First-principles data

formula	symmetry	case	experiment	method	remark	mean atomic volume [Å³ per atom]
tetragonal PtAuNiGa	P4/nmm	-	-	HISS	-	14.1
CdCr2GeO6	R3	-	-	SevenNet-0 (machine-learned potential)	-	10.9
triclinic C16H17NO3	P-1	-	-	r²SCAN+rVV10	-	8.6
tetragonal LiCd2GaS4	I-4	+3% biaxial strain parallel to (001)	-	PBEsol	-	22.5
Cr2Mo2N3	P-3m1	-	-	r2SCAN	-	10.2
cubic VCoSi	F-43m	+2.4% biaxial strain parallel to (001)	unstrained VCoSi (Pnma): volume = 12.23 Å³/atom (293 K, diffraction)	r2SCAN	-	13.4
orthorhombic TbCuSi2	Cmcm	-	-	r2SCAN	-	16.8
trigonal AgCoInF6	P-31c	-	-	r²SCAN+U	-	14.7
monoclinic FeVSe4	P21/m	-	-	r²SCAN+rVV10	-	20.4
NaCl-type strontium oxide	-	+1.5% [001] uniaxial strain	unstrained SrO (Fm-3m): volume = 17.18 Å³/atom (diffraction)	rigid-ion Morse (force field)	-	17.2
alpha-SnS	Pnma	-2% uniaxial strain along [001]	unstrained SnS (Pnma): volume = 24.31 Å³/atom (diffraction)	PET-OMat-S (machine-learned potential)	-	25.5
tetragonal BaYS2F	P4/mmm	-	-	LDA	-	23.4
WMo3	P4/mmm	-	-	r2SCAN	-	15.7
CoRuAu2	I-4m2	-	-	OFR2	-	14.9
tetragonal NbPt	P4/nmm	-	-	MS-B86bl	-	16.6
trigonal Li3LaAs2	P-3m1	-	-	r²SCAN+SOC	-	19.3
triclinic C12H20Cl8N2Ni3O2	P-1	-	volume = 12.25 Å³/atom (diffraction)	r²SCAN+rVV10	-	11.6
Y3Pd4In2	C2/m	-	-	r2SCAN	-	21.5
orthorhombic WMo2	Cmmm	-	-	r2SCAN	-	15.7
tetragonal TiAu4	I4/m	+2.4% biaxial strain parallel to (110)	-	AM05	-	16.9
cubic Cu3SbS4	P-43m	-	Cu3SbS4 (I-42m): volume = 19.49 Å³/atom (diffraction)	HSE06	-	19.7
tetragonal TaPd	P4/nmm	-	-	r2SCAN	-	16.4
rhombohedral Sr2Mg3Ga	R-3m	-	-	rMS-RPBEl	-	29.8
NbMn4Mo5	P4/mmm	-	-	r2SCAN	doubtful	14.8
hexagonal La9Sb16Br3	P63/m	-	volume = 30.14 Å³/atom (293 K, diffraction)	r²SCAN+rVV10	-	30.5
orthorhombic CsH2As	Amm2	-	-	PET-OMat-S+D3(BJ) (machine-learned potential)	-	23.0
tetragonal CdSnSb2	I-42d	-	-	r2SCAN	-	35.0
Li2YScS4	P2/m	-	-	r2SCAN	-	19.2
monoclinic Sn3Si2Ge	Cm	-	-	LDA	-	26.1
W4Rh	I4/mmm	-	-	r²SCAN+SOC	-	15.6
Ba2SrMoO6	P21/c	-	-	r2SCAN	-	15.8
triclinic Li2CuP4O12	P-1	-	-	r2SCAN	-	11.8